DFT results

crystal & space group & system & experiment & theory & remark & result \\
\hline
ordered Sn0.5Ge0.5O2 & Cmmm, orthorhombic & - & - & PBEsol & - & lowest zone-center optical phonon frequency (negative if imaginary) 116.3 1/cm; Tr(κ_L)/3 at 300 K 29.92 W/m·K; lattice thermal conductivity (κ_xx + κ_yy + κ_zz)/3 at 300 K with one isotope per element 31.05 W/m·K \\
Ir3Mg2Sn & P63/mmc, hexagonal & - & - & r²SCAN & - & enthalpy of formation -0.27 eV/atom \\
ZrMnPt2 & Fm-3m & - & - & r²SCAN & - & calculated bandgap 0.00 eV \\
Al4Be4Fe4Zr & I4/mmm, tetragonal & - & - & r²SCAN & - & enthalpy of formation -0.21 eV/atom \\
As2I2Sb2Se5 & C2, monoclinic & - & - & HSE06 & - & calculated bandgap 1.25 eV \\
stishovite (O2Si) & - & - & optical gap 8.75 eV (single crystal, 290 K, optical absorption threshold) & GW (G0W0@PBE) & - & calculated bandgap 8.24 eV \\
FeB-type BTi & - & - & formation enthalpy -38.3 kcal/mol (298 K, high-temperature equilibrium) & PBE & doubtful: it includes the strain energy of another functional's geometry & enthalpy of formation -0.83 eV/atom \\
ordered GaP0.5As0.5 & P-4m2, tetragonal & - & - & PET-OMAD-S (machine-learned potential) & - & stiffness matrix element C44 53.24 GPa; isotropic Poisson ratio (VRH) 0.260; Vickers hardness predicted by an empirical model 6.112 GPa; polycrystalline longitudinal sound velocity 5.114 km s⁻¹; polycrystalline transverse sound velocity 2.914 km s⁻¹; Θ_D (elastic) 347.5 K \\
Co4Rh & I4/m, tetragonal & (1 1 0) slab, 11.9 Å film & - & r²SCAN & - & DOS within ~0.2 eV of E_F 0.783 states/eV per atom; spin polarization near the Fermi level -66.70 %; largest single-site spin moment (m_max) 2.168 Bohr magnetons \\
Au2C4CaN4 & C2/m, monoclinic & - & - & r²SCAN & - & atomic volume 18.5 Å³/atom \\
rock-salt CaS & Fm-3m, cubic & at 2 GPa & CaS (Fm-3m) at ambient pressure: smallest direct gap 5.34 eV & PBEsol & - & calculated direct gap E_g,dir 2.942 eV \\
NiTe & R-3m & - & - & PBEsol & - & resistivity ρ at 300 K 17.9 μΩ·cm \\
zinc-blende SeZn & F-43m, cubic & +2% biaxial strain in the (001) plane & unstrained SeZn (F-43m): band gap 2.58 eV (298 K) & PBE0@PBE & - & calculated direct gap E_g,dir 2.940 eV \\
cubic F2Sr & Fm-3m, cubic & -1.2% biaxial strain in the (001) plane & - & HSE06@PBE & - & calculated direct gap E_g,dir 9.229 eV \\
B2SSi5 & I-42m, tetragonal & - & - & PBE & - & atomic volume 15.8 Å³/atom \\
ordered CoI1.5Cl0.5 & P42nm, tetragonal & - & - & r2SCAN+rVV10 & - & atomic volume 32.1 Å³/atom \\
Br2CaIK & Cmcm, orthorhombic & - & - & a fit to the RPA's screening (on r2SCAN's bands) & - & screening parameter μ 1.20 Å⁻¹ \\
K3O8V & I-42m, tetragonal & - & - & r²SCAN & - & calculated bandgap 1.46 eV \\
CsIK2O & P4/mmm, tetragonal & - & - & r2SCAN+rVV10 & - & static k value 12.1 \\
BaRhSi & P213, cubic & - & - & r2SCAN+rVV10 & - & ρ 6.17 g/cm³; energy relative to competing phases 98 meV per atom; E_coh 5.03 eV/atom; Fermi-level density of states 0.78 per eV per atom \\
CaSiF6 & R-3 & - & CaSiF6 (tetragonal): density 2.662 g/cm³ & r2SCAN+U & - & ρ 2.80 g/cm³ \\
L21 Ag2InSc & - & - & - & PBEsol & - & stiffness matrix element C44 66.98 GPa; isotropic Poisson ratio (VRH) 0.363 \\
Be3O18Si6Y2 & P6/mcc, hexagonal & - & - & r²SCAN & - & net spin moment 0.00 Bohr magnetons per atom \\
AuCV3 & Cmcm, orthorhombic & - & - & r²SCAN & - & net spin moment 0.00 Bohr magnetons per atom \\
As2In2Sr & P63/mmc, hexagonal & - & - & r2SCAN+rVV10 & - & ρ 5.52 g/cm³; energy relative to competing phases -61 meV per atom; E_coh 3.47 eV/atom \\
ordered InSb0.25As0.75 & Pmm2, orthorhombic & - & - & r²SCAN & - & ρ 5.56 g/cm³; energy relative to competing phases 15 meV per atom; E_coh 2.93 eV/atom; Fermi-level density of states 0.00 per eV per atom \\
zinc-blende CdSe & F-43m, cubic & +2.4% biaxial strain in the (001) plane, other dimensions held & - & PBEsol & - & average nearest-neighbor distance 2.680 angstrom; d_min(Se–first shell) 2.680 angstrom; distance from selenium to the furthest atom in its first coordination sphere 2.680 angstrom \\
B4 OZn & - & - & thermal conductivity 60 W/(m K) (wurtzite, 300 K), thermal conductivity 60 W/(m K) (wurtzite, in the basal plane), thermal conductivity 54 W/(m K) (single crystal, along c, 300 K) & PBEsol & - & lowest zone-center optical phonon frequency (negative if imaginary) 94.81 1/cm; Tr(κ_L)/3 at 300 K 47.27 W/m·K; phonon thermal conductivity perpendicular to the c-axis at 300 K 45.01 W/m·K; c-axis component of the lattice thermal conductivity tensor at 300 K 51.80 W/m·K; lattice thermal conductivity (κ_xx + κ_yy + κ_zz)/3 at 300 K with one isotope per element 52.60 W/m·K \\
S2Se2SnV & P2/m, monoclinic & 2 + 2 superlattice & - & LDA & doubtful: it includes the strain energy of another functional's geometry & enthalpy of formation -0.55 eV/atom \\
CaCdGe & P-62m, hexagonal & - & - & PBEsol, fully quasi-harmonic & - & fully quasi-harmonic average linear thermal expansivity at 300 K using the PBEsol functional 20.2 ppm/K \\
N2Ti2WZr & Amm2, orthorhombic & - & - & PET-OMAD-S (machine-learned potential) & - & lowest zone-center optical phonon frequency (negative if imaginary) 116.8 1/cm \\
RbNd2CuS4 & Cmcm & - & - & r²SCAN & 4f moments left out & net spin moment 0.00 Bohr magnetons per atom \\